DFT results

HfTaWMo intermetallic [#6] | DFT-PBEsol | incompressibility 211 GPa
Pd2B (palladium boride) [#58], -2.4% isotropic strain within the (100) plane | DFT-r2SCAN | lattice parameter along the a axis 4.876 Å | unit-cell parameter b 5.012 Å | cell length c 3.071 Å | calculated density 9.898 g/cm3 | average distance from each atom to its closest neighbor 2.095 Å | shortest bond length from Pd to its first coordination sphere 2.095 Å; vs experiment: Pd2B (Pnnm): a = 4.692, b = 5.127, c = 3.11 Å (diffraction, on the paper's own axes); unstrained Pd2B (orthorhombic, Pnnm): density 9.93 g/cm³ (theoretical density from lattice)